r²SCAN with HSE06's shift gives amorphous Al60Zn27P13 oxide (remark: a learned potential made the glass) a calculated Tauc gap of 4.529 eV and a refractive index at 633 nm of 1.667.
r²SCAN shifted to the HSE06 gap gives Cs2LiCu3F12 (R-3m, No. 166) an onset of direct absorption at 1 per μm of 3.03 eV, a calculated onset above band gap of 0.05 eV, an onset of direct absorption at 10 per μm of 3.03 eV, a direct absorption at 589 nm of 0.00 per μm and an efficiency of an ideal solar cell 0.5 μm thick by direct absorption of 4.2 %.
r2SCAN meta-GGA gives LaAuSi3 (P2/m, No. 10) an electrons per atom (filled shells, Si 3p) of 2.8 and a band centre from the Fermi level (filled shells, Si 3p) of -3.76 eV.
r²SCAN+rVV10 gives Ru (0001) in contact with polar orthorhombic hafnia-type HfO2 (110) (remark: this method failed a lab check: a work of adhesion's change between two substrates) a work of separation of 1.99 J/m², a work of adhesion (at most twice the metal's surface energy) of 1.99 J/m² and a contact angle of 113 degrees.
r²SCAN+rVV10 gives trigonal HfTe2 (0001)/triclinic Fe3Al2Si3 (001) a shortest distance across of 2.58 Å and an interface dipole of 0.32 eV.
r²SCAN+rVV10 predicts that C32H30Cl2N6Pd (C2, No. 5) has a field gradient Vzz (Cl) of 13.1 ×10²¹ V/m², a field gradient's asymmetry (Cl) of 0.14, a quadrupole coupling size (Cl) of 26.0 MHz and a highest NQR line (Cl) of 13.0 MHz.
HSE06 with r²SCAN's spin-orbit shift gives SnSb2Te4 on BiBrTe a calculated lower sheet's gap of 1.41 eV and a calculated upper sheet's gap of 0.585 eV.
r²SCAN+rVV10 predicts that P21/c SrBiO3(010) on P213 ZrOS(110) has a work of separation of 1.74 J/m², a shortest distance across of 2.02 Å and an interface dipole of -1.74 eV.
G0W0 with spin-orbit coupling gives Cs3CdTe3 (P-1, No. 2) a calculated band gap of 2.5 eV.
HSE06 hybrid DFT gives wolframite-type FeVO4 a sizes of the largest moments within atomic spheres (Fe) of 3.96 μB. Measurements on FeVO4 (P-1) find an ordered moment of 4.51 μB (for Fe, the largest of three sites, along the ellipse's major axis, at 2 K, by neutron diffraction).
r2SCAN meta-GGA gives NaPuW2O8 (I-4, No. 82) an elastic constant (C11) of 136 GPa, an elastic constant (C12) of 62.1 GPa, an elastic constant (C13) of 42.4 GPa, an elastic constant (C33) of 121 GPa, an elastic constant (C44) of 22.7 GPa and an elastic constant (C66) of 34.3 GPa.
r²SCAN+rVV10 with HSE06 band edges predicts that Sb vacancy in GaAl3Sb4 (P-43m) (in the growth that favours it most) has a formation energy with Fermi level at valence band top (charge -3) of 6.33 eV.
r²SCAN with HSE06 band edges predicts that a Se monovacancy in MgZnSeS (R3m, No. 160) (growth conditions most conducive to defect formation) has a formation energy with Fermi level at valence band top (charge +2) of -0.85 eV, a formation energy with Fermi level at valence band top (charge +1) of 1.18 eV, a formation energy with Fermi level at valence band top (charge 0) of 2.56 eV, a formation energy with Fermi level at valence band top (charge -1) of 5.33 eV and a formation energy with Fermi level at valence band top (charge -2) of 8.17 eV.
r2SCAN meta-GGA gives CsRbBeF4 (P21/m, No. 11) a field gradient Vzz (Cs) of 5.21 ×10²¹ V/m², a field gradient's asymmetry (Cs) of 0.51, a quadrupole coupling size (Cs) of 0.432 MHz, a highest NQR line (Cs) of 0.090 MHz, a field gradient Vzz (Rb) of -3.47 ×10²¹ V/m² and a field gradient's asymmetry (Rb) of 0.12.
r2SCAN meta-GGA predicts that AgBC4N4 (P-43m, No. 215) (under 1.5 GPa) has a calculated band gap of 4.5 eV.
r2SCAN meta-GGA predicts that the (010) surface of Ti3Al5 (Pmmm) has a surface energy of 2.1 J/m².
HSE06 hybrid DFT predicts that C10H15CaNO9P2(010) surface (P-1, No. 2) (terminated by H over O, 3 H, H2O2, H, C2H and CaC4HO4, from the bulk band edges) has a surface ionization energy of 7.5 eV.
r2SCAN meta-GGA predicts that CaVSb2 (R3m, No. 160) has a lowest optical phonon at the zone centre (negative if imaginary) of 104.5 cm⁻¹.
r2SCAN meta-GGA gives Li2Zr2Ni2GaAl (P-4m2, No. 115) a nearest neighbours (Li–Ga) of 2.63 Å, a nearest neighbours (Li–Zr) of 2.63 Å, a nearest neighbours (Ni–Al) of 2.63 Å and a nearest neighbours (Zr–Ni) of 2.63 Å.
HSE06 hybrid DFT predicts that Ca5TeSe4 (R-3m) has a calculated band gap of 2.2 eV.
revPBE+D3 gives Ti2AlN MAX phase a formation energy of -1.2 eV per atom.
r2SCAN meta-GGA predicts that YRhSn (P-62m) has an elastic constant (C11) of 181 GPa, an elastic constant (C12) of 79.7 GPa, an elastic constant (C13) of 97.8 GPa, an elastic constant (C33) of 134 GPa and an elastic constant (C44) of 54.2 GPa.
r2SCAN meta-GGA gives GaIrS (Pmn21, No. 31) a bulk modulus of 142 GPa.
r2SCAN meta-GGA gives Li2PbF6 (P-31m, No. 162) an electron density of states mass of 0.90 m_e, an effective density of conduction states at 300 K of 2.2e+19 per cm³, a hole mass of 8.2 m_e, a hole density of states mass of 15 m_e, an effective density of valence states at 300 K of 1.5e+21 per cm³ and a distance to the next valence band of 0.00 eV.